With r2SCAN shifted to the HSE06 gap, we obtain for monoclinic RuO5S (space group C2/c) a b-axis refractive index at 589 nm of 2.05, a n(589 nm) for E ⊥ bc of 2.12 and an index of refraction along c at a wavelength of 589 nm of 6.70.

Calculations on tetragonal SrHI (strontium hydride iodide) (space group P4/nmm) with r2SCAN+rVV10 shifted to the HSE06 gap yield a n⊥c (λ = 589 nm) of 2.08 and an index of refraction along c at a wavelength of 589 nm of 2.09.

Calculations on rhombohedral AgCs3S2 (space group R-3c) with r2SCAN+rVV10 shifted to the HSE06 gap yield a n⊥c (λ = 589 nm) of 1.94 and an index of refraction along c at a wavelength of 589 nm of 2.12.

With r2SCAN+rVV10 shifted to the HSE06 gap, we obtain for monoclinic C16H12K2O6 (space group P2_1/c) a b-axis refractive index at 589 nm of 1.60, a RI at 589 nm (30° from the c axis) of 1.79 and an index of refraction at 589 nm along a principal axis tilted 12° from a of 1.91.

Calculations on monoclinic C2H5BrN6PbS (space group P2_1/c) with r2SCAN+rVV10 shifted to the HSE06 gap yield a RI at 589 nm (5° from the c axis) of 2.00, a RI at 589 nm (almost normal to the bc plane) of 2.08 and a b-axis refractive index at 589 nm of 2.09.

With r2SCAN shifted to the HSE06 gap, we obtain for rhombohedral W3ZrRb2O12 (space group R-3m) a n⊥c (λ = 589 nm) of 2.19 and an index of refraction along c at a wavelength of 589 nm of 2.24.

With r2SCAN+rVV10 shifted to the HSE06 gap, we obtain for tetragonal OsRb2Cl4F2 (space group I4/mmm) a n⊥c (λ = 589 nm) of 1.81 and an index of refraction along c at a wavelength of 589 nm of 1.69.

With r2SCAN+rVV10 shifted to the HSE06 gap, we obtain for rhombohedral Pu3CeK4S8 (space group R-3m) a n⊥c (λ = 589 nm) of 2.39 and an index of refraction along c at a wavelength of 589 nm of 2.05.

With r2SCAN+rVV10 shifted to the HSE06 gap, we obtain for monoclinic AgKRbP (space group P2_1/m) an index of refraction at 589 nm along a principal axis tilted 37° from a of 2.51, a RI at 589 nm (51° from the c axis) of 3.05 and a b-axis refractive index at 589 nm of 3.51.

Calculations on monoclinic SmLa2Rb3S6 (space group C2/m) with r2SCAN+rVV10 shifted to the HSE06 gap yield a RI (λ = 589 nm, ⊥ ab plane) of 2.15, a b-axis refractive index at 589 nm of 2.28 and a refractive index for 589 nm light polarised parallel to the a-axis of 2.28.

With r2SCAN+U shifted to the HSE06 gap, we obtain for Fe2CrO5 (space group Cmcm) a refractive index for 589 nm light polarised parallel to the a-axis of 2.52, a b-axis refractive index at 589 nm of 2.61 and an index of refraction along c at a wavelength of 589 nm of 2.86.

With r2SCAN+rVV10 shifted to the HSE06 gap, we obtain for BaHfSeS2 (space group P4/mmm) a n⊥c (λ = 589 nm) of 3.45 and an index of refraction along c at a wavelength of 589 nm of 3.41.

Calculations on monoclinic Cu3HoPb2Sr2O8 (space group P2_1/c) with r2SCAN shifted to the HSE06 gap yield an index of refraction at 589 nm along a principal axis tilted 3° from a of 2.44, a b-axis refractive index at 589 nm of 2.69 and a refractive index at 589 nm nearly normal to the ab plane of 2.69.

Calculations on orthorhombic NiCO3 (nickelous carbonate) (space group Pnma) with r2SCAN+U shifted to the HSE06 gap yield a refractive index for 589 nm light polarised parallel to the a-axis of 1.71, a b-axis refractive index at 589 nm of 1.90 and an index of refraction along c at a wavelength of 589 nm of 1.86. As measured, NiCO3 (R-3c) has a refractive index of 1.696 (powder, at 589 nm, along c, grain immersion in white light). As measured, NiCO3 (calcite type, R-3c) has a refractive index of 1.93 (at 589 nm, in the basal plane).

With r2SCAN+rVV10 shifted to the HSE06 gap, we obtain for Rb2Nd2US6 (space group C2/m) a RI (λ = 589 nm, ⊥ ab plane) of 2.00, an index of refraction at 589 nm along a principal axis tilted 12° from a of 2.18 and an index of refraction at 589 nm along a principal axis tilted 12° from b of 2.18.

With r2SCAN shifted to the HSE06 gap, we obtain for tetragonal Cu4O3 (space group I4_1/amd) a n⊥c (λ = 589 nm) of 2.80 and an index of refraction along c at a wavelength of 589 nm of 2.96.

With r2SCAN+rVV10 shifted to the HSE06 gap, we obtain for KPmTe4 (space group P4/nbm) a n⊥c (λ = 589 nm) of 4.71 and an index of refraction along c at a wavelength of 589 nm of 2.65.

Calculations on monoclinic VP3O9 (vanadium(III) metaphosphate) (space group Cc) with r2SCAN+U shifted to the HSE06 gap yield a b-axis refractive index at 589 nm of 1.64, an index of refraction along c at a wavelength of 589 nm of 1.66 and a n(589 nm) for E ⊥ bc of 1.66.

Calculations on monoclinic C12H14AgN7O3 (space group C2/c) with r2SCAN+rVV10 shifted to the HSE06 gap yield an index of refraction at 589 nm along a principal axis tilted 43° from a of 1.66, a RI at 589 nm (24° from the c axis) of 1.90 and a b-axis refractive index at 589 nm of 2.06.

Calculations on monoclinic BiSrSe3 (space group C2/m) with r2SCAN shifted to the HSE06 gap+SOC yield a b-axis refractive index at 589 nm of 1.84, a refractive index for 589 nm light polarised parallel to the a-axis of 3.73 and a RI (λ = 589 nm, ⊥ ab plane) of 4.24.

Calculations on Na2GeOS2 (space group Cmc21) with r2SCAN shifted to the HSE06 gap yield a refractive index for 589 nm light polarised parallel to the a-axis of 2.06, a b-axis refractive index at 589 nm of 1.86 and an index of refraction along c at a wavelength of 589 nm of 1.83.

Calculations on Ba2NpMoO6 (space group I4/m) with r2SCAN+U shifted to the HSE06 gap yield a n⊥c (λ = 589 nm) of 3.19 and an index of refraction along c at a wavelength of 589 nm of 2.55.

With r2SCAN shifted to the HSE06 gap, we obtain for triclinic AuCuF4 (space group P-1) an index of refraction at 589 nm along a principal axis tilted 16° from a of 1.81, an index of refraction at 589 nm along a principal axis tilted 18° from b of 2.03 and a refractive index at 589 nm nearly normal to the ab plane of 2.26.

With r2SCAN shifted to the HSE06 gap, we obtain for La3NiSiS7 (space group P1) an index of refraction at 589 nm along a principal axis tilted 56° from b of 2.53, a RI at 589 nm (31° from the c axis) of 2.55 and an index of refraction at 589 nm along a principal axis tilted 16° from a of 2.70.

Calculations on Cs2KNp3O12 (space group R-3m) with r2SCAN shifted to the HSE06 gap+SOC yield a n⊥c (λ = 589 nm) of 2.28 and an index of refraction along c at a wavelength of 589 nm of 2.01.

Calculations on triclinic C13H32Br2N2O2 (space group P1) with r2SCAN+rVV10 shifted to the HSE06 gap yield an index of refraction at 589 nm along a principal axis tilted 40° from b of 1.62, an index of refraction at 589 nm along a principal axis tilted 29° from a of 1.62 and a RI at 589 nm (33° from the c axis) of 1.63.

With r2SCAN+U shifted to the HSE06 gap, we obtain for AgNiO(AsO4) (space group P-1) an index of refraction at 589 nm along a principal axis tilted 56° from b of 2.97, a RI at 589 nm (26° from the c axis) of 2.32 and an index of refraction at 589 nm along a principal axis tilted 25° from a of 4.14.

Calculations on orthorhombic Ba2LiGe3 (space group Fddd) with r2SCAN shifted to the HSE06 gap yield a refractive index for 589 nm light polarised parallel to the a-axis of 3.37, a b-axis refractive index at 589 nm of 3.54 and an index of refraction along c at a wavelength of 589 nm of 3.39.

With r2SCAN+U shifted to the HSE06 gap, we obtain for monoclinic ZnFe3O13P3 (space group P2_1/m) a RI at 589 nm (29° from the c axis) of 1.86, a b-axis refractive index at 589 nm of 1.90 and an index of refraction at 589 nm along a principal axis tilted 41° from a of 1.94.

Calculations on PdSiF6 (space group R-3) with r2SCAN shifted to the HSE06 gap yield a n⊥c (λ = 589 nm) of 1.53 and an index of refraction along c at a wavelength of 589 nm of 1.54.

Calculations on Ba3Al2(HPO3)6 (space group R-3) with r2SCAN shifted to the HSE06 gap yield a n⊥c (λ = 589 nm) of 1.66 and an index of refraction along c at a wavelength of 589 nm of 1.65.

Calculations on orthorhombic Fe4MnSr5O10 (space group Fmmm) with r2SCAN+U shifted to the HSE06 gap yield a refractive index for 589 nm light polarised parallel to the a-axis of 2.10, a b-axis refractive index at 589 nm of 2.35 and an index of refraction along c at a wavelength of 589 nm of 2.24.